Calculated properties

| compound | space group | case | functional | remark | result | observed |
|---|---|---|---|---|---|---|
| Y2HfNiCu2Al3 | Amm2, no. 38 | - | r2SCAN | - | number of electrons in occupied 3d states per Cu atom 9.6; centroid of the occupied Cu 3d PDOS (E_F = 0) -3.49 eV; number of electrons in occupied 3p states per Al atom 2.5; centroid of the occupied Al 3p PDOS (E_F = 0) -2.67 eV | - |
| Li2PbThTe4 | P2/m, no. 10 | - | r2SCAN+rVV10 shifted to the HSE06 gap | - | principal refractive index at 589 nm (9° from a) 3.45; b-axis refractive index at 589 nm 3.73; refractive index approximately perpendicular to (001) at a wavelength of 589 nm 3.80 | - |
| PdAgSb4 | P21/c | - | r2SCAN | - | N(E_F) 0.49 per eV per atom | - |
| InSe2 | C2/m, no. 12 | - | r2SCAN+rVV10 | - | total magnetic moment per atom 0.0 μB per atom | - |
| Ba4MgScRuMoO12 | Pmmn, no. 59 | - | r2SCAN+U+rVV10 | - | total magnetic moment per atom 0.0 μB per atom | - |
| Pd4Pt15Ag | P4/mmm | - | r2SCAN | - | N(E_F) 1.60 per eV per atom | - |
| Zr0.367Hf0.633S3 | P2_1/m, no. 11 | randomly mixed alloy | HSE06 | - | calculated energy band gap 2.0 eV | - |
| MgY4Se7 | Cm | +3% uniaxial strain along [010] | AM05 | - | calculated minimum vertical band gap 1.153 eV | - |
| Ni2AlSi2 | P-3m1, no. 164 | - | MACE-MPA-0 (machine-learned potential) | - | volume 13 Å³/atom | - |
| Cu2Au8In | C2/m | - | r2SCAN | - | electric field gradient V_zz at Cu 0.32 ×10²¹ V/m²; Cu-site field-gradient asymmetry parameter 0.73; Cu NQCC (absolute value) 1.70 MHz; highest ν_NQR(Cu) 0.922 MHz; electric field gradient V_zz at In -5.72 ×10²¹ V/m²; In-site field-gradient asymmetry parameter 0.46 | - |
| Sc4W2In3C3 | C2/c | - | r2SCAN | - | single-crystal elastic constant C44 76.5 GPa; single-crystal elastic constant C55 77.1 GPa; single-crystal elastic constant C66 89.8 GPa; single-crystal elastic constant C15 -0.8 GPa; single-crystal elastic constant C25 3.3 GPa; single-crystal elastic constant C35 0.5 GPa | - |
| Zn2SeS | P-4m2 | Se vacancy | r2SCAN with HSE06 band edges | further charges may be stable | ZPL for capture of a valence-band hole (initial charge state +1) 1.73 eV; relaxation energy for hole capture in charge state +1 1.19 eV; mean phonon energy E_ph for capture of a hole by the +1 charge state 16 meV; lower bound on the Huang–Rhys factor S for hole capture in charge state +1 73.9; classical barrier height E_b for nonradiative h⁺ capture at q = +1 0.06 eV | - |
| Sr3CoInO6 | R-3c, no. 167 | - | r2SCAN+U | - | constant-volume specific heat (Cv, 298 K) 0.420 kJ/(kg K) | - |
| YNi2B2 | C2/c, no. 15 | - | r2SCAN | - | average Bader charge of Y 1.77 e; average Bader charge of Ni -0.33 e; average Bader charge of B -0.55 e | - |
| RbCeZnS3 | Cmcm | - | r2SCAN+rVV10 | - | average Bader charge of Rb 0.83 e; average Bader charge of Ce 1.87 e; average Bader charge of Zn 0.84 e; average Bader charge of S -1.18 e | - |
| CsAgMgBr4 | P21/m | - | r2SCAN+rVV10 | - | distance to the convex hull 72 meV atom⁻¹; cohesive energy 3.08 eV per atom; calculated density 4.29 g/cc | - |
| Hf2CuSi4 | Cmcm | (010) surface, ending in Si over Hf | r2SCAN | - | surface energy σ 1.8 J/m^2 | - |
| Rb2TcI5Br | I4mm, no. 107 | - | HSE06 | - | calculated minimum direct energy gap 1.79 eV | - |
| ScSb3Se3Te3 | Pm, no. 6 | - | rVV10 | - | lowest Γ-point phonon frequency excluding acoustic modes (imaginary reported as negative) 42.89 cm⁻¹ | - |
| Rb2LiTiCl6 | P-3m1, no. 164 | (10-10) surface, t_film = 18.1 Å | PBEsol | - | surface energy σ 0.1 J/m^2 | - |
| P6/mmm TaB2(10-12) on P3121 Se(10-10) | - | - | r2SCAN+rVV10 with HSE06 band edges | this method failed a lab check: a barrier's change between two metals on one substrate | n-type SBH 0.90 eV; p-type SBH 0.67 eV | - |
| Mg2Ru2P | P4/mbm | - | vdW-DF-cx | - | N(E) within ~0.2 eV of E_F 0.328 states/eV per atom | - |
| α-Ti3C2Si | - | - | HSE06 | - | volume 12 Å³/atom | volume = 11.89 Å³/atom (diffraction) |
| MnF4 (manganese(IV) fluoride) | P4_2/mnm, no. 136 | - | HSE06 | - | calculated minimum direct energy gap 3.81 eV | - |